Computed values

tetragonal BiAl₂S₄ [P4/nnc] by r²SCAN => E above hull 0.0 meV/atom, E_coh 4.07 eV atom⁻¹, mass per unit volume 3.75 g/cm3, DFT+SOC formation energy -1.003 eV atom⁻¹
tetragonal Mg₅Ga₄Sn [P4/mmm] by r²SCAN (remark: metallic, and in good metals electrons carry most of the heat) => B/G 2.87, longitudinal elastic wave velocity (vl) 4.19 km s⁻¹, transverse wave speed cT 2.04 km s⁻¹, Debye sound velocity vD 2.30 km s⁻¹, Debye temperature 254 K, minimum phonon thermal conductivity 0.63 W/m-K
tetragonal Ni₄Be₂Zn [I4mm] by GGA-PBEsol => modulus of rigidity (G) 97 GPa, Young's modulus (Y) 249 GPa
orthorhombic Y₂AuN [Cmcm] by r²SCAN => ΔHf -1.32 eV atom⁻¹
Sc2O2Se [P63/mmc] by r²SCAN shifted to the HSE06 gap => no(589 nm) 2.61, refractive index at 589 nm for light polarized along c 2.70
tetragonal Sc₂HfAs₃ [I4/mmm] by r²SCAN => 400–700 nm absorption cross section per volume of a sphere in water in the small-particle limit 12 μm²/μm³, 700–1350 nm absorption cross section per volume of a sphere in water in the small-particle limit 10 μm²/μm³
chalcopyrite magnesium silicon arsenide [I-42d] by r²SCAN+rVV10 => r2SCAN phonon thermal conductivity in the a direction at room temperature from Boltzmann transport theory 19.60 W/m-K, BTE-calculated b-direction phonon thermal conductivity κph at room temperature in r2SCAN 19.60 W/m-K, c-axis phonon thermal conductivity κph at room temperature (Boltzmann transport equation, r²SCAN meta-GGA) 19.88 W/m-K, r2SCAN BTE mean free path Λ50 at 50% thermal conductivity accumulation at room temperature 215.0 nm, average lattice thermal conductivity κL at room temperature without isotope scattering (Boltzmann transport equation, r2SCAN) 19.91 W/m-K, r2SCAN BTE 4ph share of heat-carrying phonon scattering at room temperature 11.0 %
hexagonal FePt₃O₈ [P6₃mc], at T = 600 K by r²SCAN => cubic anharmonic force as a percentage of the harmonic force at classical thermal displacements 18, four-phonon percentage of the total scattering rate of heat-carrying phonons 5, coherences' conductivity κC as a percentage of total lattice thermal conductivity 5
orthorhombic CaLaNiZn [Amm2] by r²SCAN => ε1 at 633 nm -7.0, Im(ε) at 633 nm 18
CaAgSi2 [Cmcm] by r²SCAN => average Bader volume of Ca 13.9 Å^3, average Bader volume of Ag 20.1 Å^3, average Bader volume of Si 22.2 Å^3
tetragonal ordered SrZn₂Ga₀.₅Al₁.₅ [P-4m2] by r²SCAN => Vzz at the Sr nucleus 2.29 ×10²¹ V/m², Sr-site field-gradient asymmetry parameter 0.30, abs(CQ) for Sr 16.9 MHz, Sr NQR frequency ν_NQR (highest line) 2.80 MHz, Vzz at the Ga nucleus -3.60 ×10²¹ V/m², Ga-site field-gradient asymmetry parameter 0.00
monoclinic Nb₂CSe₂ [C2/m] by r²SCAN+D3(BJ)+SOC => density of states within about 0.4 eV of the Fermi energy 0.234 states/eV per atom
Ag2SeO3 [P21/c] by HSE06 => average volume per atom 15.5 A^3/atom [expt.: volume 14.53 Å³/atom (diffraction)]
monoclinic V₂MoTe₆ [C2/m] by r²SCAN+rVV10 => mean separation ⟨d⟩ between vanadium and its 8 closest neighbors 2.802 Å
tetragonal Cs₂RbMn₂F₇ [I4/mmm] by r²SCAN+U => 298 K rms displacement ⟨u_c²⟩^(1/2) of cesium atoms 0.119 Å, Cs RMS displacement ⊥ c at 298 K 0.120 Å, 298 K rms displacement ⟨u_c²⟩^(1/2) of rubidium atoms 0.120 Å, Rb RMS displacement ⊥ c at 298 K 0.124 Å, 298 K rms displacement ⟨u_c²⟩^(1/2) of manganese atoms 0.093 Å, Mn RMS displacement ⊥ c at 298 K 0.089 Å
orthorhombic Sr₂ZnAl₂ [Immm] by r²SCAN => N_4d(EF) of Sr in states/(eV·Sr atom) 0.59, N_3d(EF) of Zn in states/(eV·Zn atom) 0.009, N_3p(EF) of Al in states/(eV·Al atom) 0.34
ZrSn2Se6 [R-3] by HSE06+D3(BJ) (remark: without LO-TO splitting) => maximum zone-center phonon frequency (no LO-TO splitting) 263 cm⁻¹
monoclinic HfO2 [P21/c], Lu on Hf's site next to N on O's site by PBE0 (remark: the host may rearrange around Lu_Hf–N_O(+3); the host may rearrange around Lu_Hf–N_O(+2)) => (3+/2+) CTL above the VBM 1.82 eV
MgPSeS2 [C2/m], at 600 K by r²SCAN+rVV10 => cubic anharmonic force as a percentage of the harmonic force at classical thermal displacements 22, four-phonon percentage of the total scattering rate of heat-carrying phonons 11, coherences' conductivity κC as a percentage of total lattice thermal conductivity 6
hexagonal Ca₃Sn₂S₇ [P6₃], at T = 600 K by r²SCAN+rVV10 => κL along a in a single 100 nm grain 0.81 W/m-K, κL along b in a single 100 nm grain 0.81 W/m-K, κL ∥ c (within one 100 nm grain) 2.0 W/m-K
Na2NiGaO4 [P2/m] by r²SCAN+U => Ni 3d orbital occupancy per atom 8.1, normalized first moment of the occupied Ni 3d projected density of states about the VBM -3.58 eV, Ga 4s orbital occupancy per atom 0.5, normalized first moment of the occupied Ga 4s projected density of states about the VBM -5.67 eV, Ga 4p orbital occupancy per atom 0.7, normalized first moment of the occupied Ga 4p projected density of states about the VBM -3.86 eV
rhombohedral Na₂GaPuBr₆ [R3] by r²SCAN+U => E above hull 51 meV/atom, mass per unit volume 4.23 g/cm3
monoclinic MgGaScSe₂Te₂ [C2] by GGA-PBEsol => bulk elastic modulus 25 GPa
YScO3 [Pnma] by r²SCAN (remark: without LO-TO splitting) => maximum zone-center phonon frequency (no LO-TO splitting) 667 cm⁻¹